DFT results

According to DFT (PBEsol), β-cobalt monoaluminide ([110] axis strained by +2.25%, remaining dimensions unchanged) has a wavenumber of the lowest-lying optical phonon at the Brillouin zone centre (negative if imaginary) of 310.4 cm⁻¹, an electron-phonon coupling constant λ of 0.068 and a mean free path l_e of conduction electrons at 300 K of 59.15 nm.

According to PET-OMAD-S (machine-learned potential), AgMgPdSn in F4̄3m, #216 (in the unit cell of LiMgPdSn) has a wavenumber of the lowest-lying optical phonon at the Brillouin zone centre (negative if imaginary) of 99.03 cm⁻¹.

At the DFT (PBE) level, LiTaS₃ in R3c, #161 shows a wavenumber of the lowest-lying optical phonon at the Brillouin zone centre (negative if imaginary) of 47.62 cm⁻¹.

At the PET-OMAD-S (machine-learned potential) level, RuPtAgAl in F4̄3m, #216 shows a wavenumber of the lowest-lying optical phonon at the Brillouin zone centre (negative if imaginary) of 140.3 cm⁻¹.

At the r2SCAN meta-GGA level, Ti₂RuAl in P4/mmm, #123 shows a wavenumber of the lowest-lying optical phonon at the Brillouin zone centre (negative if imaginary) of 172.1 cm⁻¹.

At the r2SCAN meta-GGA level, WMoAgAl5 in P4/mmm shows a wavenumber of the lowest-lying optical phonon at the Brillouin zone centre (negative if imaginary) of 66.52 cm⁻¹.

At the DFT (PBEsol) level, AuCu₂In in P3̄m1, #164 shows a wavenumber of the lowest-lying optical phonon at the Brillouin zone centre (negative if imaginary) of 64.31 cm⁻¹.

According to DFT (PBEsol), CoCuAl₃ in P3m1, #156 has a wavenumber of the lowest-lying optical phonon at the Brillouin zone centre (negative if imaginary) of 182.8 cm⁻¹, a phonon-induced electrical resistivity parallel to the basal plane at 300 K of 5.764 μΩ cm, a phonon-limited electrical resistivity ρ_c at 300 K of 9.331 μΩ cm, an electron-phonon coupling constant λ of 0.134 and a mean free path l_e of conduction electrons at 300 K of 25.25 nm.

According to MACE-MPA-0 (machine-learned potential), WTiO₄ in I4̄m2, #119 (remark: doubtful: it relaxed to a cell whose proportions differ from the given one's by over 8%) has a wavenumber of the lowest-lying optical phonon at the Brillouin zone centre (negative if imaginary) of -120.6 cm⁻¹.

According to PET-OMat-S (machine-learned potential), NaLi₂P in Fm3̄m, #225 has a wavenumber of the lowest-lying optical phonon at the Brillouin zone centre (negative if imaginary) of 180.5 cm⁻¹, an orientation-averaged phonon thermal conductivity at 300 K of 2.165 W m⁻¹ K⁻¹ and an orientation-averaged phonon thermal conductivity at 300 K for isotopically pure material of 2.189 W m⁻¹ K⁻¹.

According to PET-MAD-S 1.6 (machine-learned potential), CaCN2 in R-3m has a wavenumber of the lowest-lying optical phonon at the Brillouin zone centre (negative if imaginary) of 253.4 cm⁻¹.

According to DFT (PBEsol), marcasite-type iron diselenide in Pnnm, #58 has a wavenumber of the lowest-lying optical phonon at the Brillouin zone centre (negative if imaginary) of 149.4 cm⁻¹, an orientation-averaged phonon thermal conductivity at 300 K of 29.92 W m⁻¹ K⁻¹ and an orientation-averaged phonon thermal conductivity at 300 K for isotopically pure material of 35.52 W m⁻¹ K⁻¹. Measurements on FeSe2 (Pnnm) find a thermal conductivity of 7.96 W/(m K) (polycrystal, 99.7% dense, 300 K, less the electrons' part, laser flash).